Laboratory data

UCo3 (PuNi3 type, R-3m, hexagonal axes, 36 atoms per cell, X-ray diffraction) by measurement -> unit cell volume 495.2 Å³, or 13.76 Å³ per atom
RbAg2As3Se6 (P21/c, 48 atoms per cell, diffraction) by measurement -> unit cell volume 1294 Å³, or 26.97 Å³ per atom
Nb6Si7Ni16 (Fm-3m, Z = 4, powder X-ray diffraction) by measurement -> unit cell volume 1422 Å³, or 12.25 Å³ per atom
Yb2Ge2O7 (Fd-3m, Z = 8, diffraction) by measurement -> unit cell volume 949 Å³, or 10.78 Å³ per atom
KNaO (anti-PbFCl, P4/nmm, Z = 2) by measurement -> unit cell volume 99.52 Å³, or 16.59 Å³ per atom
C8H11Cl2CuN2 (P-1, Z = 2, 193 K, diffraction) by measurement -> unit cell volume 504.4 Å³, or 10.51 Å³ per atom
LaRh3 (PuNi3 type, high-temperature form, R-3m, hexagonal axes, 36 atoms per cell, X-ray diffraction) by measurement -> unit cell volume 650 Å³, or 18.06 Å³ per atom
Nb3Pt (Pm-3n, 8 atoms per cell, diffraction) by measurement -> unit cell volume 137.1 Å³, or 17.13 Å³ per atom
ZnCu2SnSe4 (I-42m, 16 atoms per cell, diffraction) by measurement -> unit cell volume 366.8 Å³, or 22.93 Å³ per atom
AlN (zincblende, F-43m, 8 atoms per cell) by measurement -> unit cell volume 82.88 Å³, or 10.36 Å³ per atom
B2Pb2S5 (P41212, 72 atoms per cell, diffraction) by measurement -> unit cell volume 1434 Å³, or 19.92 Å³ per atom
LiVO2 (α-NaFeO2 type, R-3m, hexagonal axes, Z = 3) by measurement -> unit cell volume 102.7 Å³, or 8.56 Å³ per atom